DFT results

## Ta7Cr6 [R-3m]
r2SCAN meta-GGA results
net spin magnetisation including spin-orbit coupling: 0.34 μB per formula unit

## Au2Mg2Sr [I4/mmm]
r2SCAN meta-GGA results
electronic density of states N(EF) with SO coupling: 0.47 per eV per atom

## GaFe3La3 [Cmcm]
r2SCAN meta-GGA results
crystal density: 6.74 g/cm³

## Pb8Se3Te5 [P2/m], neutral Pb monovacancy (site 3 of 5), pure-element reservoirs, 32-atom supercell
HSE06 hybrid DFT results
remark: doubtful: it includes the strain energy of another functional's geometry
ΔEf: 2.27 eV

## NiTiTe2 [Cmce]
r2SCAN+rVV10 results
nickel electric field gradient (Vzz): -1.40 ×10²¹ V/m²
asymmetry parameter of the electric field gradient at Ni: 0.78
unsigned quadrupole coupling constant (QCC) of Ni: 5.48 MHz
highest Ni NQR frequency: 3.00 MHz
titanium electric field gradient (Vzz): 4.00 ×10²¹ V/m²
asymmetry parameter of the electric field gradient at Ti: 0.22

## Cu3(PO4)2 [P-1]
r2SCAN meta-GGA results
maximum phonon wavenumber: 1168 1/cm
maximum longitudinal phonon frequency at the Gamma point: 1168 1/cm
first moment of the normalized phonon density of states: 463 1/cm
TD derived from the average phonon frequency: 888 K
maximum phonon gap width Δω_max: 226 1/cm
vibrational energy at 0 K: 86.1 meV/atom

## Fe3LaSr2O9 [P-3m1], under biaxial strain of -1% in the (0001) plane
r2SCAN meta-GGA results
net spin moment: 0.79 μB/atom

## RhFeBa3O6 [R-3c], absolute temperature 600 K
r2SCAN+U results
frequency below which phonons contribute 50% of κL in 100 nm grains: 72 1/cm
frequency below which phonons contribute 90% of κL in 100 nm grains: 253 1/cm

## Al2Sr2Si2P5N [P1]
PET-OMAD-S (machine-learned potential) results
E_form: -0.70 eV per atom

## CsRbK4P2 [R-3m], (10-11) surface
r2SCAN meta-GGA results
surface energy: 0.29 J m⁻²

## SnRhAuS3 [Cmcm]
r2SCAN meta-GGA results
(ρλ)_max (worst transport axis): 73.9 ×10⁻¹⁶ Ω m²

## CaBaTe2 [P4/mmm]
DFT-LDA results
average volume per atom: 36.0 A^3/atom

## SnGa2MgN4 [I-42m]
r2SCAN meta-GGA results
modulus of rigidity: 84.0 GPa
Young's modulus: 215 GPa
ν: 0.28
crystal density: 5.59 g/cm³
modulus of hydrostatic compression: 163 GPa
universal elastic anisotropy index: 1.2

## orthorhombic antiperovskite Ba3GeO
r2SCAN+rVV10 results
single-crystal elastic constant C11: 67.5 GPa
single-crystal elastic constant C12: 24.1 GPa
single-crystal elastic constant C13: 30.2 GPa
single-crystal elastic constant C22: 73.6 GPa
single-crystal elastic constant C23: 29.1 GPa
single-crystal elastic constant C33: 74.0 GPa

## C3H6N6O5 [P21/c]
r2SCAN+D3(BJ) results
remark: doubtful: two programs disagree under rVV10
b: 7.758 angstrom
observed: a = 10.165, b = 7.812, c = 9.959 Å (173 K, X-ray diffraction, on the paper's own axes)

## Al3RhMg3Si2 [P-62m]
r2SCAN meta-GGA results
magnesium electric field gradient (Vzz): -0.70 ×10²¹ V/m²
asymmetry parameter of the electric field gradient at Mg: 0.27
unsigned quadrupole coupling constant (QCC) of Mg: 3.38 MHz
highest Mg NQR frequency: 0.999 MHz
rhodium electric field gradient (Vzz): 4.96 ×10²¹ V/m²
asymmetry parameter of the electric field gradient at Rh: 0.00

## PuPaO4 [R-3m]
r2SCAN+U results
number of 6d electrons per protactinium atom in filled states: 1.5
centroid of the occupied Pa 6d PDOS (E_VBM = 0): -5.70 eV
number of 5f electrons per protactinium atom in filled states: 1.5
centroid of the occupied Pa 5f PDOS (E_VBM = 0): -4.05 eV
number of 6d electrons per plutonium atom in filled states: 1.1
centroid of the occupied Pu 6d PDOS (E_VBM = 0): -5.05 eV

## PdNi2Pt6Co3 [P-1]
PBEsol+DMFT results
maximum dynamically screened moment of a d shell in the paramagnetic state: 1.731 Bohr magnetons
max. d-shell μ_inst: 1.938 Bohr magnetons

## PtSe2 [P-3m1]
SCAN results
E_form: -0.52 eV per atom

## SnNbSSe3 [P3m1]
SOGGA results
remark: doubtful: it includes the strain energy of another functional's geometry
E_form: -0.50 eV per atom

## Sn2Sr3O7 [I4/mmm]
GW (G0W0 from r2SCAN) results
calculated band-gap energy: 4.56 eV

## Cu2ScAlO4 [P312]
r2SCAN meta-GGA results
net spin moment: 0.00 μB/atom

## WMo2Ta6Ti3 [Immm]
PET-OMAD-S (machine-learned potential) results
Hill-averaged shear modulus GH: 43.15 GPa
E_Hill: 119.1 GPa
maximum zone-centre vibrational frequency of the computational cell: 224.5 1/cm
ΔE_mix vs. Immm TiTa2Mo and Immm TiTa2W: 0.905 meV/atom
νH: 0.381
longitudinal sound velocity vl (polycrystalline): 4.106 km/s

## Sn4Y3Ca3 [Amm2]
r2SCAN meta-GGA results
ħω_p (intraband, unscreened): 1.58 eV
minimum unscreened ħω_p over polarizations: 1.52 eV
lowest plasmon energy: 12.86 eV
fraction of incident sunlight absorbed by an opaque specimen: 53 %
luminous transmittance of a 10 nm thick film: 27 %
hyperbolic window width: 0.00 eV

## double perovskite BiNaCs2Br6
BEEF-vdW results
calculated band-gap energy: 3.12 eV

## cadmium metavanadate [C2/m]
r2SCAN meta-GGA results
Fröhlich coupling constant α for electrons: 5.04
binding energy of the electron polaron: 345 meV
effective longitudinal optical phonon frequency: 65 meV

## TiV3 [Fm-3m]
r2SCAN meta-GGA results
ħω_p (intraband, unscreened): 4.73 eV
lowest plasmon energy: 9.52 eV
fraction of incident sunlight absorbed by an opaque specimen: 43 %
luminous transmittance of a 10 nm thick film: 25 %
mean imaginary part of the interband dielectric function from 800 to 2500 nm: 28

## Ni8Co2Rh [C2/m], (010) biaxial strain, ε∥ = -2.4%, ε⊥ = 0
GGA-PBEsol results
D(E) averaged from about 0.4 eV below to about 0.4 eV above EF: 1.304 states/eV per atom
spin polarisation of the electronic states near the Fermi level: -48.34 %
largest single-site spin moment (m_max): 1.681 Bohr magnetons
⟨σ∥⟩ (tension positive): -14.17 GPa

## Mn2GdGe2 [I4/mmm]
r2SCAN meta-GGA results
unsigned quadrupole coupling constant (QCC) of Mn: 3.28 MHz
highest Mn NQR frequency: 0.910 MHz
germanium electric field gradient (Vzz): 9.12 ×10²¹ V/m²
asymmetry parameter of the electric field gradient at Ge: 0.19
unsigned quadrupole coupling constant (QCC) of Ge: 43.2 MHz
highest Ge NQR frequency: 7.18 MHz

## orthorhombic perovskite CoNaF3, absolute temperature 300 K
r2SCAN+U results
upper cut-off frequency enclosing 50% of the integrated spectral thermal conductivity κ(ω): 64 1/cm
upper cut-off frequency enclosing 90% of the integrated spectral thermal conductivity κ(ω): 325 1/cm

## Ge0.15625Si0.84375/Ge0.8125Si0.1875 heterojunction, (001) orientation, at the in-plane lattice constant of Si0.5Ge0.5
HSE06+SOC results
CBO (Ge0.8125Si0.1875 − Ge0.15625Si0.84375): 0.482 eV
VBO (Ge0.15625Si0.84375 − Ge0.8125Si0.1875): -0.519 eV
calculated band gap of Ge0.15625Si0.84375: 0.849 eV
calculated band gap of Ge0.8125Si0.1875: 0.812 eV

## Ni3Co [P-6m2]
PBEsol+DMFT results
maximum dynamically screened moment of a d shell in the paramagnetic state: 1.010 Bohr magnetons
max. d-shell μ_inst: 1.684 Bohr magnetons
quasiparticle mass enhancement: 2.346